[PET-OMAD, Reuss's bound at 300 K, on a structure that the potential relaxed and DFT didn't] rock-salt PbSe: incompressibility = 44 GPa; vs expt.: bulk modulus = 47.9 GPa (rock salt, 298 K, high-pressure neutron powder diffraction)
[DFT-r2SCAN] CaPtIn in P-62m: density of states at the Fermi energy = 0.47 per eV per atom
[DFT-r2SCAN] tetragonal Ca2Rh5ZnAs2 in P4/mbm, #127: number of 4p electrons per arsenic atom in filled states = 3.6, occupied As 4p band center relative to the Fermi level = -5.14 eV
[r2SCAN+rVV10] monoclinic SrEuI4 in P2/m, #10: me* along b = 0.46 m_0, effective electron mass at 6° to the ab-plane normal = 0.68 m_0, electron effective mass in a direction tilted 6 degrees from the a axis = 0.83 m_0
[r2SCAN+rVV10] monoclinic Lu5Bi3S12 in C2, #5, (001) surface plane: surface electron affinity (semilocal DFT) = 3.10 eV, surface IE (semilocal DFT) = 5.63 eV
[r2SCAN+U] monoclinic Rb3UI2Cl6 in C2/m, #12: depth of the other spin channel's band edge below the valence band maximum = 0.00 eV, fully spin-polarised energy range at the bottom of the conduction band = 0.50 eV
[r2SCAN + spin-orbit coupling] SrAuScSe3 in P21/m (remark: The undoped crystal's own electrons and holes change the coefficient by 10 μV/K or more up to 10¹⁹ per cm³ at 300 K, up to 10²⁰ at 600 K and up to 10²⁰ at 900 K, and the second set's often at heavier doping and lower temperature too. Those values, of which some even have their sign reversed, hang on the gap, and on giving electrons and holes the same relaxation time. r2SCAN usually makes a gap too narrow. HSE06 gives these bands a gap of 0.50 eV): largest principal value of the undoped σ/τ tensor at 300 K = 1.5 ×10¹⁸ per Ω m s, largest principal value of the undoped σ/τ tensor at 600 K = 4.6 ×10¹⁸ per Ω m s, largest principal value of the undoped σ/τ tensor at 900 K = 8.4 ×10¹⁸ per Ω m s, undoped σ/τ along the second-best conducting axis at 300 K = 0.41 ×10¹⁸ per Ω m s, undoped σ/τ along the second-best conducting axis at 600 K = 2.2 ×10¹⁸ per Ω m s, undoped σ/τ along the second-best conducting axis at 900 K = 4.9 ×10¹⁸ per Ω m s
[PBEsol, for the best-conducting or the mean polarisation] PbLuMn2Te8 in P4mm, wavelength: 633, thickness: 10 (remark: above a zero of ε1 at 1.97 eV that is too damped to count): lowest plasmon excitation energy (polarization-averaged or polarized along the best-conducting direction) = 15.44 eV
[BEEF-vdW] monoclinic FePS3 in C2/m, #12: formation energy from the elements = -0.3 eV/atom
[r2SCAN+rVV10 shifted to the HSE06 gap] monoclinic CsHgGeSe3 in C2/m, #12: RI (long-wavelength limit) = 2.40, electronic dielectric constant = 5.74, 589 nm refractive index = 2.60, birefringence in the long-wavelength limit = 0.303, optical anisotropy Δn (589 nm) = 0.359, lowest photon energy with direct absorption coefficient α_dir ≥ 1 μm⁻¹ = 2.49 eV
[DFT-r2SCAN] tetragonal UIr2Ge2 in P4/nmm, #129: calculated band-gap energy = 0.0 eV
[DFT-r2SCAN] Ag3Au2Zn4 in C2/m: mean atomic volume = 16 Å³/atom
[DFT-r2SCAN] hexagonal RbBaSb in P63/mmc, #194, temperature: 300: lattice contribution to the thermal conductivity at 300 K, maximized over direction (Boltzmann equation, r2SCAN functional) = 1.01 W/(m K), average lattice thermal conductivity κL at 300 K without isotope scattering (Boltzmann transport equation, r2SCAN) = 0.98 W/(m K), relative weight of four-phonon processes in the scattering of heat-conducting phonons at 300 K (r2SCAN Boltzmann transport) = 16.0 %, phonon MFP at 50% of cumulative κL at 300 K from the Boltzmann transport equation with r2SCAN = 9.6 nm, κL along a at 300 K (BTE, r2SCAN) = 0.96 W/(m K), b-axis κl at T = 300 K obtained by solving the BTE with the r²SCAN functional = 0.96 W/(m K)
[DFT-r2SCAN] tetragonal KHgPS4 in I-4, #82: mean atomic volume = 30 Å³/atom
[r2SCAN+rVV10] monoclinic Ba2Sr3As4 in P21/c, #14: ΔE_hull = 0.0 meV atom⁻¹, cohesion energy = 3.88 eV/atom, crystal density = 4.94 g/cm^3
[DFT-HSE06] Ca2IrO4 in P-62m: calculated min. direct gap = 1.39 eV
[r2SCAN+rVV10] I-42d ZnGeAs2(100) on a P-4m2 AlInP2(001) [zincblende (100)] substrate, coincidence cell 3 (remark: not checked against measurements): VBO (ZnGeAs2 − AlInP2) = 0.72 eV, CBO (ZnGeAs2 − AlInP2) = -0.49 eV
[DFT-r2SCAN] MnRh2Al8 in Immm: elastic tensor component C44 = 104 GPa, elastic tensor component C55 = 104 GPa, elastic tensor component C66 = 91.5 GPa
[DFT-r2SCAN] trigonal Sc2HfIr2 in P-3m1, #164: number of 3d electrons per scandium atom in filled states = 1.8, occupied Sc 3d band center relative to the Fermi level = -2.04 eV, number of 5d electrons per hafnium atom in filled states = 3.0, occupied Hf 5d band center relative to the Fermi level = -2.88 eV, number of 5d electrons per iridium atom in filled states = 8.1, occupied Ir 5d band center relative to the Fermi level = -3.00 eV
[DFT-r2SCAN] trigonal Y2Cu6Ga in P-3m1, #164: Vzz(Ga) = 2.21 ×10²¹ V/m², Ga-site field-gradient asymmetry parameter = 0.00, magnitude of e²qQ/h at the Ga site = 9.15 MHz, highest Ga NQR frequency = 4.57 MHz
[DFT-r2SCAN] tetragonal CaAg4In4 in I4/m, #87: ε2 at 0.5 eV excluding the intraband (Drude) term = 66, ε2 at 0.75 eV excluding the intraband (Drude) term = 50, ε2 at 1 eV excluding the intraband (Drude) term = 53, ε2 at 1.25 eV excluding the intraband (Drude) term = 41, ε2 at 1.5 eV excluding the intraband (Drude) term = 35, ε2 at 2 eV excluding the intraband (Drude) term = 28
[DFT-r2SCAN] orthorhombic V11Pt in Immm, #71: DOS at the Fermi level (SOC included) = 1.02 per eV per atom, atomisation energy per atom including spin-orbit effects = 4.87 eV/atom
[r2SCAN+rVV10] tetragonal CH3LaO7S in P43, #78: ΔE_hull = 29 meV atom⁻¹, cohesion energy = 5.06 eV/atom, crystal density = 3.50 g/cm^3
[DFT-PBEsol] rhombohedral Li4PbP2 in R-3m, #166: mean atomic volume = 19 Å³/atom